Calculated properties

K2ThSb2 in P-3m1 by HISS+SOC → cell volume per atom 38 Å^3/atom
monoclinic Ni₂Al₅ in C2/c by DFT (r2SCAN) → cell volume per atom 14 Å^3/atom
rhombohedral Rb₂Np₃ZrO₁₂ in R-3m by r²SCAN+U → cell volume per atom 18 Å^3/atom
tetragonal Ba₂LaAu in P4/mmm by BEEF-vdW → cell volume per atom 41 Å^3/atom
alpha-Gd₂S₃ by DFT (r2SCAN) → cell volume per atom 22 Å^3/atom; vs expt.: volume 22.06 Å³/atom (293 K, diffraction)
Cu5S2Cl3 in C2 by DFT (r2SCAN) → cell volume per atom 19 Å^3/atom
monoclinic Na₂SnSe₃ in P2₁/c by r²SCAN+rVV10 → cell volume per atom 27 Å^3/atom
alpha-NiMoO₄ in C2/m, biaxially strained by +2.4% in the (100) plane by DFT (r2SCAN) → cell volume per atom 12 Å^3/atom
tetragonal CaAg₂Se₄ in I4₁/a by TM → cell volume per atom 24 Å^3/atom
monoclinic Y₄Ga₅Ge₂ in P2/m by DFT (r2SCAN) → cell volume per atom 21 Å^3/atom
triclinic C₃₀H₂₆N₄S₄ in P-1 by r²SCAN+rVV10 → cell volume per atom 10 Å^3/atom
rhombohedral RuPtNiSi₃ in R3m by DFT (r2SCAN) → cell volume per atom 15 Å^3/atom